AuCaAs in F-43m, no. 216
functional: PET-OMAD-S (machine-learned potential)
softest optical mode frequency at q = 0 (negative if unstable): 94.96 cm-1
coefficient of linear expansion at room temperature averaged over the three principal axes: 24.52 ppm/°C
Grüneisen coefficient at a temperature of 300 K: 2.838
isobaric heat capacity at room temperature: 76.38 J/(mol K)
S at 298.15 K: 131.73 J/(mol K)

TlAg3O3 in P2/c
functional: PET-MAD, harmonic, at constant volume, on a structure that the potential relaxed and DFT didn't
lattice specific heat C_v at 298 K (harmonic phonons, ML potential): 154.7 J/(mol K)

Pb3AuBa in I4mm, no. 107, element: Ba
functional: a learned potential, harmonic, at constant volume, on a structure that the potential relaxed and DFT didn't
lattice specific heat C_v at 298 K (harmonic phonons, ML potential): 123.5 J/(mol K)

Ga2AlP2As in I-4m2, no. 119
functional: PET-OMAD-S (machine-learned potential)
softest optical mode frequency at q = 0 (negative if unstable): 79.72 cm-1
coefficient of linear expansion at room temperature averaged over the three principal axes: 4.752 ppm/°C
Grüneisen coefficient at a temperature of 300 K: 0.614
isobaric heat capacity at room temperature: 132.48 J/(mol K)
S at 298.15 K: 163.98 J/(mol K)

HfZr2CN2 in I4/mmm, no. 139
functional: PET-OMAD-S (machine-learned potential)
softest optical mode frequency at q = 0 (negative if unstable): 150.0 cm-1
coefficient of linear expansion at room temperature averaged over the three principal axes: 5.876 ppm/°C
Grüneisen coefficient at a temperature of 300 K: 1.553
isobaric heat capacity at room temperature: 117.12 J/(mol K)
S at 298.15 K: 117.72 J/(mol K)

MgAgSb in F-43m, at 6 GPa
functional: PET-OMAD-S (machine-learned potential)
softest optical mode frequency at q = 0 (negative if unstable): 159.3 cm-1
coefficient of linear expansion at room temperature averaged over the three principal axes: 13.65 ppm/°C
Grüneisen coefficient at a temperature of 300 K: 1.955
isobaric heat capacity at room temperature: 72.78 J/(mol K)
S at 298.15 K: 110.79 J/(mol K)
measured: MgAgSb (F-43m) at ambient pressure: linear thermal expansion coefficient 21 10⁻⁶/K (300 to 693 K, high-temperature powder X-ray diffraction)

IrCaH3 in Pm-3m, no. 221, element: Ir
functional: r2SCAN, harmonic
high-to-low edge ratio of the lowest-lying vibrational band gap at the r2SCAN level (1 if no gap opens): 2.69
zero-point energy (ZPE) calculated with r2SCAN: 113.9 meV/atom
phonon entropy at 298 K calculated with r2SCAN: 80.0 J/(mol K)
r2SCAN Ir-projected mean phonon frequency ⟨ω⟩: 110 cm-1
r²SCAN average force constant of iridium: 189 N/m
square root of the one-axis MSD of iridium atoms at 0 K calculated with the r²SCAN functional: 0.0304 Å

Pb3La in Pm-3m, no. 221, at 2 GPa
functional: GGA-PBEsol
softest optical mode frequency at q = 0 (negative if unstable): 63.64 cm-1
coefficient of linear expansion at room temperature averaged over the three principal axes: 15.00 ppm/°C
Grüneisen coefficient at a temperature of 300 K: 1.956
isobaric heat capacity at room temperature: 102.96 J/(mol K)
S at 298.15 K: 209.88 J/(mol K)
measured: Pb3La (Pm-3m) at ambient pressure: linear thermal expansion coefficient 17.7 10⁻⁶/K (298 K, thermal expansion measured between 77 and 900 K)

ZrBa3O5 in P4/mmm, no. 123
functional: a learned potential, harmonic, at constant volume, on a structure that the potential relaxed and DFT didn't
lattice specific heat C_v at 298 K (harmonic phonons, ML potential): 195.3 J/(mol K)

melilite-type MgEu2Si2O7
functional: r2SCAN, quasi-harmonic to first order, at constant pressure, with the electrons' part, if any
r2SCAN-calculated heat capacity Cp at room temperature: 215 J/(mol K)

D022 Al3Nb
functional: r2SCAN, quasi-harmonic to first order, at constant pressure, with the electrons' part, if any
r2SCAN-calculated heat capacity Cp at room temperature: 88.0 J/(mol K)

defect chalcopyrite Al2HgTe4
functional: PET-OMAD-S (machine-learned potential)
softest optical mode frequency at q = 0 (negative if unstable): 40.34 cm-1
coefficient of linear expansion at room temperature averaged over the three principal axes: 6.898 ppm/°C
Grüneisen coefficient at a temperature of 300 K: 0.479
isobaric heat capacity at room temperature: 165.48 J/(mol K)
S at 298.15 K: 294.91 J/(mol K)

Na2BaHgSb2 in P3m1
functional: PBEsol, quasi-harmonic to first order, at constant pressure, with the electrons' part, if any
constant-pressure heat capacity at room temperature calculated with PBEsol: 151.8 J/(mol K)

InY3Br3 in Pm-3m, no. 221, element: Y
functional: PBEsol, harmonic, at constant volume
isochoric heat capacity at T = 298 K from harmonic lattice dynamics (DFT-PBEsol): 169.4 J/(mol K)

TaAs in I41md, no. 109
functional: GGA-PBEsol
softest optical mode frequency at q = 0 (negative if unstable): 125.4 cm-1
coefficient of linear expansion at room temperature averaged over the three principal axes: 6.003 ppm/°C
Grüneisen coefficient at a temperature of 300 K: 1.513
isobaric heat capacity at room temperature: 46.70 J/(mol K)
S at 298.15 K: 60.24 J/(mol K)

chalcopyrite AlAgTe2
functional: PET-OMAD-S (machine-learned potential)
coefficient of linear expansion at room temperature averaged over the three principal axes: 5.833 ppm/°C
Grüneisen coefficient at a temperature of 300 K: 0.636
isobaric heat capacity at room temperature: 94.76 J/(mol K)
S at 298.15 K: 167.52 J/(mol K)

Zr5Sb4 in P63/mcm
functional: PBEsol, quasi-harmonic to first order, at constant pressure, with the electrons' part, if any
constant-pressure heat capacity at room temperature calculated with PBEsol: 223.2 J/(mol K)

Zn4SO3 in P-43m, no. 215
functional: PET-OMAD-S (machine-learned potential)
coefficient of linear expansion at room temperature averaged over the three principal axes: 4.689 ppm/°C
Grüneisen coefficient at a temperature of 300 K: 0.648
isobaric heat capacity at room temperature: 168.48 J/(mol K)
S at 298.15 K: 198.32 J/(mol K)

SnPb5Na2 in P4/mmm, no. 123
functional: PBEsol, harmonic
ratio of upper to lower edge frequency of the lowest phonon band gap (PBEsol, 1 if no gap): 1.56
E_ZPE from PBEsol phonons: 14.3 meV/atom
vibrational contribution to the entropy at T = 298 K from DFT-PBEsol: 424.8 J/(mol K)
isochoric heat capacity at T = 298 K from harmonic lattice dynamics (DFT-PBEsol): 196.8 J/(mol K)

SnLa2Te3 in P42/nmc, no. 137
functional: PBEsol, quasi-harmonic to first order, at constant pressure, with the electrons' part, if any
constant-pressure heat capacity at room temperature calculated with PBEsol: 150.6 J/(mol K)

NBrO2F6 in C2/m, no. 12
functional: a learned potential, harmonic, at constant volume, on a structure that the potential relaxed and DFT didn't
lattice specific heat C_v at 298 K (harmonic phonons, ML potential): 198 J/(mol K)

D022 Al3Ta
functional: PET-OMAD-S (machine-learned potential)
S at 298.15 K: 100.92 J/(mol K)

NbPdAu2 in Pmmn, element: Au
functional: a learned potential, harmonic, on a structure that the potential relaxed and DFT didn't
upper edge divided by lower edge of the lowest-frequency gap in the phonon spectrum computed with a machine-learning force field (1 without a gap): 1
vibrational zero-point energy calculated with a machine learning force field: 24.8 meV/atom
vibrational entropy at 298 K from a machine-learning potential: 152.8 J/(mol K)
MLIP-predicted mean gold phonon frequency: 110 cm-1
rms displacement of Au along one axis at 298 K from a machine-learned potential: 0.069 Å

La2LiSbO6 in R-3, no. 148
functional: a learned potential, harmonic, at constant volume, on a structure that the potential relaxed and DFT didn't
lattice specific heat C_v at 298 K (harmonic phonons, ML potential): 195 J/(mol K)